Simulation summary

Formula & Symmetry & Theory & Remark & Heat of formation [eV atom⁻¹] & measured \\
\hline
InAlTe2 & R3m, rhombohedral & RPA@r2SCAN & - & -0.43 & - \\
TaF (tantalum monofluoride) & P-1, triclinic & DFT (r2SCAN) & - & -1.99 & - \\
A15 Cr3Ga & - & optB86b-vdW & - & -0.05 & formation enthalpy = -47.1 kJ/mol (by high-temperature direct synthesis calorimetry) \\
CuCoScF7 & Cmc21 & r2SCAN+U & - & -2.87 & - \\
rock-salt ScN & Fm-3m & r2SCANh & - & -2.21 & formation enthalpy = -1.48 eV/atom (298 K) \\
Ba2B10O17 & P-1, triclinic & r2SCAN+rVV10 & - & -2.81 & - \\
Ti2AuGa2 & P4/mbm & DFT (r2SCAN) & - & -0.47 & - \\
Ni2Ge & P63/mmc & DFT (r2SCAN) & - & -0.23 & Ni2Ge (Pnma): formation enthalpy = -26.3 kcal/mol (298 K) \\
Hg4PoS3 & P-43m, cubic & r2SCAN+rVV10 & - & -0.11 & - \\
Ti2SnN & P63/mmc & MS-B86bl & - & -1.05 & - \\
GaCrTaO6 & P42nm, tetragonal & DFT (r2SCAN) & - & -2.46 & - \\
CoRu7 & Fm-3m, cubic & RPA@PBEsol & doubtful: it includes the strain energy of another functional's geometry & 0.14 & - \\